Calculated properties

Calculations on V3Ir2Pt3 in Immm with r2SCAN yield an energy above hull of 60 meV/atom, a cohesive energy of 6.22 eV/atom, a states at Fermi level of 0.63 per eV per atom, an unenhanced Sommerfeld coefficient of 11.84 mJ/(mol K²), a density of 16.3 g/cm³ and a formation energy with spin-orbit coupling of -0.554 eV/atom.
With PBEsol+DMFT, we obtain for TiTaCo2Ge2 in P4mm an electronic heat capacity coefficient γ of 8.862 mJ/(mol K²).
Calculations on Zr2Ni3Zn9 in C2/c with r2SCAN yield an energy above hull of 32 meV/atom, a cohesive energy of 3.03 eV/atom, a states at Fermi level of 0.40 per eV per atom, an unenhanced Sommerfeld coefficient of 13.3 mJ/(mol K²) and a density of 7.87 g/cm³.
With r2SCAN, we obtain for La2NiPtN in P21/m an energy above hull of 95 meV/atom, a cohesive energy of 5.64 eV/atom, a states at Fermi level of 0.54 per eV per atom, an unenhanced Sommerfeld coefficient of 6.40 mJ/(mol K²), a density of 8.99 g/cm³ and a formation energy with spin-orbit coupling of -1.032 eV/atom.
With PBEsol+DMFT, we obtain for 2H-NbSe2 (biaxially strained by +1.5% in the (0001) plane) an electronic heat capacity coefficient γ of 9.087 mJ/(mol K²). As measured, NbSe2 (P63/mmc) has a Sommerfeld coefficient of 19.08 mJ/(mol K²) (from 0.6 to 10 K, by relaxation calorimetry, on a single crystal).
With PBEsol, we obtain for GaAs2 in Pa-3 a lowest optical phonon at the zone centre (negative if imaginary) of 59.39 cm⁻¹, a mean linear thermal expansion coefficient at 300 K of 12.20 10⁻⁶/K, a mean Grüneisen parameter at 300 K of 1.304, a heat capacity at constant pressure at 300 K of 73.62 J/(mol K) and an entropy at 298.15 K of 115.98 J/(mol K).
With PBEsol+DMFT, we obtain for Zr5TiO8 in Cmmm an electronic heat capacity coefficient γ of 10.44 mJ/(mol K²).
Calculations on CaAgGa3 in I4mm with r2SCAN yield an energy above hull of 26 meV/atom, a cohesive energy of 3.07 eV/atom, a states at Fermi level of 0.35 per eV per atom, an unenhanced Sommerfeld coefficient of 4.10 mJ/(mol K²) and a density of 5.95 g/cm³.
Calculations on NaUO3 in Pnma with r2SCAN+U yield a vibrational entropy (50 K) of 9.0 J/(mol K), a vibrational entropy (100 K) of 34.5 J/(mol K), a vibrational entropy (200 K) of 85.5 J/(mol K), a vibrational entropy (298 K) of 125.0 J/(mol K), a vibrational entropy (600 K) of 205.0 J/(mol K) and a vibrational entropy (1000 K) of 266.5 J/(mol K). Measurements on it find a standard entropy of 132.8 J/(mol K) (298.15 K, low-temperature calorimetry).
Calculations on IrGe in Pnma with PBEsol + spin-orbit coupling yield a superconducting gap of 0.55 meV, a gap spread of 66 %, a London penetration depth of 59 nm, a coherence length of 97 nm, a Sommerfeld coefficient with phonon enhancement of 4.9 mJ/(K² mol of formula units) and a states of both spins at Fermi level of 0.58 per eV per atom. In experiments on it, the Sommerfeld coefficient is 3.52 mJ/(mol K²) (below 6 K, from the heat capacity, on a polycrystal).
Calculations on Ca2Sc2Sn2O in I4/mmm with r2SCAN yield an energy above hull of 0.0 meV/atom, a cohesive energy of 4.64 eV/atom, a states at Fermi level of 0.10 per eV per atom, an unenhanced Sommerfeld coefficient of 1.61 mJ/(mol K²), a density of 4.35 g/cm³ and a formation energy with spin-orbit coupling of -1.555 eV/atom.
With r2SCAN+U, we obtain for Li3MnO4 in Pmn2_1 a vibrational entropy (50 K) of 4.8 J/(mol K), a vibrational entropy (100 K) of 23.2 J/(mol K), a vibrational entropy (200 K) of 74.4 J/(mol K), a vibrational entropy (298 K) of 124.0 J/(mol K), a vibrational entropy (600 K) of 238.4 J/(mol K) and a vibrational entropy (1000 K) of 334.4 J/(mol K).
Calculations on Ni5Si in C2/m (using the Cu5Si cell parameters) with PBEsol+DMFT yield an electronic heat capacity coefficient γ of 34.410 mJ/(mol K²).
With r2SCAN, we obtain for BaMg2PtIn in I4mm an energy above hull of 113 meV/atom, a cohesive energy of 3.27 eV/atom, a states at Fermi level of 0.68 per eV per atom, an unenhanced Sommerfeld coefficient of 8.00 mJ/(mol K²), a density of 6.28 g/cm³ and a formation energy with spin-orbit coupling of -0.546 eV/atom.
With PBEsol+DMFT, we obtain for SrNiSnGe2 in I4mm an electronic heat capacity coefficient γ of 4.985 mJ/(mol K²).
Calculations on ZrTiIr in Imma (biaxially strained by -1% in the (001) plane) with PBEsol+DMFT yield an electronic heat capacity coefficient γ of 6.186 mJ/(mol K²).
With PBEsol+DMFT, we obtain for VPtGa in Cmcm (-4.5% [010] uniaxial strain, lateral dimensions fixed) an electronic heat capacity coefficient γ of 13.353 mJ/(mol K²).
Calculations on BaPtAs in I4_1md with r2SCAN+rVV10 yield an energy above hull of 37 meV/atom, a cohesive energy of 4.91 eV/atom, a states at Fermi level of 0.50 per eV per atom, an unenhanced Sommerfeld coefficient of 3.54 mJ/(mol K²), a density of 8.99 g/cm³ and a formation energy with spin-orbit coupling of -1.083 eV/atom.
With r2SCAN+rVV10, we obtain for PbSnSe2 in P4/mmm an energy above hull of 28 meV/atom, a cohesive energy of 3.54 eV/atom, a states at Fermi level of 0.01 per eV per atom, an unenhanced Sommerfeld coefficient of 0.08 mJ/(mol K²), a density of 7.19 g/cm³ and a formation energy with spin-orbit coupling of -0.490 eV/atom.
With r2SCAN, we obtain for Hf2TaIrO8 in Cmm2 a lowest optical phonon at the zone centre (negative if imaginary) of 66.50 cm⁻¹, a mean linear thermal expansion coefficient at 300 K of 1.621 10⁻⁶/K, a mean Grüneisen parameter at 300 K of 0.460, a heat capacity at constant pressure at 300 K of 226.1 J/(mol K) and an entropy at 298.15 K of 232.9 J/(mol K).
With PBEsol+DMFT, we obtain for NiSn2 in Fm-3m (remark: doubtful: the k-mesh, or the interpolation on it, may be too coarse) an electronic heat capacity coefficient γ of 3.252 mJ/(mol K²).
With r2SCAN, we obtain for Ba4MgAg in P4/mmm an energy above hull of 12 meV/atom, a cohesive energy of 2.22 eV/atom, a states at Fermi level of 0.86 per eV per atom, an unenhanced Sommerfeld coefficient of 12.18 mJ/(mol K²) and a density of 3.98 g/cm³.
Calculations on MgZnSi2P4 in I-4 with r2SCAN yield an isochoric heat capacity (50 K) of 28.0 J/(mol K), an isochoric heat capacity (100 K) of 73.6 J/(mol K), an isochoric heat capacity (200 K) of 137.6 J/(mol K), an isochoric heat capacity (298 K) of 165.6 J/(mol K), an isochoric heat capacity (600 K) of 190.4 J/(mol K) and an isochoric heat capacity (1000 K) of 196.0 J/(mol K).
With r2SCAN, we obtain for Ni2Al3 with Pd on 3 of 8 Ni sites a volume change on forming from the elements of 0.12 %, a heat of formation of -0.6907 eV/atom and an energy above competing phases of 0.0137 eV/atom.
Calculations on ordered Mg0.5Zn1.5Hf in P4/mmm with r2SCAN yield an energy above hull of 57 meV/atom, a cohesive energy of 3.31 eV/atom, a states at Fermi level of 0.65 per eV per atom, an unenhanced Sommerfeld coefficient of 4.62 mJ/(mol K²), a density of 9.14 g/cm³ and a formation energy with spin-orbit coupling of -0.168 eV/atom.
With r2SCAN, we obtain for Sr2Pt5Ag5 in Pmmm an energy above hull of 75 meV/atom, a cohesive energy of 4.29 eV/atom, a states at Fermi level of 0.31 per eV per atom, an unenhanced Sommerfeld coefficient of 8.8 mJ/(mol K²), a density of 11.8 g/cm³ and a formation energy with spin-orbit coupling of -0.400 eV/atom.
With PBEsol+DMFT, we obtain for NbPtS2Se2 in Cm an electronic heat capacity coefficient γ of 9.144 mJ/(mol K²).
Calculations on KVO3 in Pbcm with r2SCAN+U, harmonic yield a ratio of the lowest phonon gap's upper edge to its lower (1 if there is no gap) by r2SCAN+U of 1.26, a zero-point energy by r2SCAN+U of 65.8 meV per atom and a vibrational entropy at 298 K by r2SCAN+U of 126.0 J/(mol K).
With r2SCAN, we obtain for SrPd(SeO3)2 in C2/c a vibrational entropy (50 K) of 28 J/(mol K), a vibrational entropy (100 K) of 79 J/(mol K), a vibrational entropy (200 K) of 169 J/(mol K), a vibrational entropy (298 K) of 240 J/(mol K), a vibrational entropy (600 K) of 390 J/(mol K) and a vibrational entropy (1000 K) of 511 J/(mol K).
With r2SCAN+rVV10, we obtain for YPS4 in P-1 a vibrational entropy (50 K) of 17.4 J/(mol K), a vibrational entropy (100 K) of 51.6 J/(mol K), a vibrational entropy (200 K) of 114.0 J/(mol K), a vibrational entropy (298 K) of 162.0 J/(mol K), a vibrational entropy (600 K) of 258.0 J/(mol K) and a vibrational entropy (1000 K) of 332.4 J/(mol K).
With PET-OMAD, anharmonic (SCPH), at 300 K, on a structure that the potential relaxed and DFT didn't, we obtain for Sc2Se2S in C2/m (temperature: 300) a volume at 300 K by SCPH in a learned potential of 22.45 Å³ per atom and a vibrational entropy at 300 K by SCPH in a learned potential of 156.5 J/(mol K).
Calculations on Sc4CuIn3 in P4/mmm with r2SCAN yield an energy above hull of 19 meV/atom, a cohesive energy of 3.88 eV/atom, a states at Fermi level of 0.63 per eV per atom, an unenhanced Sommerfeld coefficient of 11.92 mJ/(mol K²) and a density of 5.81 g/cm³.